DFT results

When Pd2Ga2Ge (space group P-3m1) is calculated with hybrid DFT (HSE06), the calculated band gap is 0.00 eV. We ran DFT (r2SCAN) on zircon-type NdVO4 (remark: 4f levels left out) and found that its calculated band gap is 3.38 eV. As measured, NdVO4 (I41/amd) has an optical gap of 3.72 eV (zircon, single crystal, 298 K, direct, optical absorption). When YPt6In (space group P4/mmm) is calculated with DFT (r2SCAN), the calculated band gap is 0.00 eV. We ran PBEsol+D3 on AlAs (space group P42/mnm) and found that its calculated band gap is 1.25 eV. Experimentally, AlAs (F-43m) has a band gap of 2.16 eV. When C6H8Al2O4 (space group P-1, no. 2) (-1% uniaxial strain along [001]) is calculated with HSE06+D3(BJ), the calculated band gap is 3.75 eV. We ran hybrid DFT (HSE06) on BaTeF6 (space group P2_12_12_1, no. 19) and found that its calculated band gap is 6.13 eV. We ran hybrid DFT (HSE06) on the barium iridium osmium oxide BaIrOsO6 (space group Imma, no. 74) and found that its calculated band gap is 0.28 eV. We ran AM05 on the zirconium ruthenium germanide Zr2RuGe2 (space group P4/mbm, no. 127) and found that its calculated band gap is 0.00 eV.